[r2SCAN+rVV10] monoclinic Tl2YBiSe4 in #10: me* = 0.23 m₀
[SevenNet-0 (machine-learned potential)] orthorhombic Ta3B4 in #71: V/N = 10 Å^3/atom; vs measured: volume 10.30 Å³/atom (diffraction)